First-principles data

1. WTi (P4/nmm): SG4 lowest ω_opt(Γ) (< 0 if imaginary) 127.5 cm⁻¹
2. BeS (P42/mnm): r²SCAN median optical transition energy E_med 7.941 eV
3. LiZn(CO3)(OH) (Pmn21), hydrogen vacancy, optimal growth conditions for forming the defect: r2SCAN with HSE06 band edges formation energy at the VBM for charge state 0 2.00 eV, formation energy at the VBM for charge state -1 4.30 eV
4. Al2Ba2Se5 (P-3m1): SevenNet-l3i5+D3(BJ) (machine-learned potential) lowest ω_opt(Γ) (< 0 if imaginary) 48.65 cm⁻¹
5. BiSbSe2Te (P21/m): r2SCAN+D3(BJ) volume per atom 30 Å3/atom
6. ZnTi4C2Sb (P-6m2): r²SCAN perceptual lightness L* 75, color coordinate a* 5, CIE 1976 b* coordinate 7, C* value in CIELAB color space 9
7. AlMg4Ca5 (P4/mmm): LDA electronic density of states near the Fermi level (within about 0.2 eV) 0.815 states/eV per atom
8. TiCaF6 (C2/m): r²SCAN energy offset between the first and second valence bands 0.00 eV
9. CuHoS2 (Pnma), antisite copper on the holmium sublattice, optimal growth conditions for forming the defect: r2SCAN with HSE06 band edges (remark: further charges may be stable) defect formation energy with E_F halfway between the VBM and CBM 0.15 eV
10. Ga2Al2As3Bi (R3m): r²SCAN lowest ω_opt(Γ) (< 0 if imaginary) 37.30 cm⁻¹, average lattice thermal conductivity at room temperature 16.80 W/m-K, lattice contribution to the thermal conductivity normal to the c axis at room temperature 21.74 W/m-K, directionally averaged lattice thermal conductivity at room temperature without isotope scattering 16.96 W/m-K
11. AlAu4Sc5 (P4/mmm): r²SCAN C11 141 GPa, C12 86.5 GPa, C13 95.8 GPa, C33 128 GPa, C44 55.6 GPa, C66 61.0 GPa
12. Cu2CeNaCl8 (P-1): r2SCAN+U DOS-weighted average of E − E_VBM over occupied Cl 3p states -2.79 eV
13. InGaP2(112) (P-4m2) [zincblende (110)]/Si3N4(10-10) (P31c) junction: r2SCAN+rVV10 interfacial work of separation 1.67 J m⁻², shortest interatomic distance across the interface 2.22 angstrom, interfacial dipole 0.48 eV
14. Ir2VTeSe5 (Cm): PBEsol+DMFT largest local d moment surviving at long times in the paramagnet 2.266 Bohr magnetons, max. instantaneous d moment 2.663 Bohr magnetons
15. Na2TeO4 (Pbcn): r²SCAN volume per atom 13 Å3/atom; vs measured: volume = 13.22 Å³/atom (diffraction)
16. Cr3MnLi4O8 (C2/m): HSE largest sphere-integrated Mn moment magnitude 3.33 Bohr magnetons, largest sphere-integrated Cr moment magnitude 2.45 Bohr magnetons
17. Nb2Se, (100)-oriented slab, approximately 14 Å thick: MS-PBEl workfunction 3.8 eV
18. OsSi4P4 (P1): GGA-PBEsol lowest ω_opt(Γ) (< 0 if imaginary) 177.6 cm⁻¹, average electronic part of the relative permittivity 15.14, static refractive index n(0) averaged over directions 3.892
19. 3R-AlCuO2: r²SCAN B_0 188 GPa; vs measured: bulk modulus = 200 GPa (high-pressure X-ray diffraction)
20. Pt8Mg (I4/mmm), (110) facet, 5.9 Å slab: r²SCAN workfunction 5.5 eV
21. RhTe6I3 (R-3c): r2SCAN+rVV10 ⟨V_Bader⟩(Rh) 17.8 Å³, ⟨V_Bader⟩(Te) 32.1 Å³, ⟨V_Bader⟩(I) 44.4 Å³
22. PtSiSb (P21/c): r²SCAN shear modulus of elasticity 81.4 GPa, E-modulus 203 GPa, Poisson's ratio σ 0.25, D_calc 9.68 g/cm³, K 133 GPa, universal anisotropy index (5G_V/G_R + K_V/K_R − 6) 0.69
23. SnSbTe2 (P4/mmm): r2SCAN+rVV10 D_calc 6.60 g/cm³
24. C16H30N4O2S2 (P-1): r2SCAN+rVV10 n(C 2p) per atom summed over filled states 2.8, DOS-weighted average of E − E_VBM over occupied C 2p states -5.34 eV, n(H 1s) per atom summed over filled states 0.7, DOS-weighted average of E − E_VBM over occupied H 1s states -5.54 eV, n(O 2p) per atom summed over filled states 4.7, DOS-weighted average of E − E_VBM over occupied O 2p states -3.95 eV